First-principles data

formula & symmetry & system & theory & remark & result & experiment \\
\hline
tetragonal TaRh & P4/mmm, No. 123 & - & DFT-PBEsol & without LO-TO splitting & highest phonon wavenumber at q = 0 (without LO–TO splitting) 201 1/cm & - \\
tetragonal Sr$_3$Al$_2$O$_6$ & I4/mmm, No. 139 & +2.4% biaxial strain in the (100) plane & rigid-ion Morse (force field) & - & cell volume per atom 13.2 Å³ per atom & - \\
monoclinic ZrAuZn$_{11}$ & C2/m, No. 12 & - & DFT (r2SCAN) & - & enthalpy of formation -0.17 eV per atom & - \\
greenockite (CdS) & - & at 1.5 GPa & mBEEF & - & cell volume per atom 25.2 Å³ per atom & CdS (P63mc) at ambient pressure: volume 25.12 Å³/atom (diffraction) \\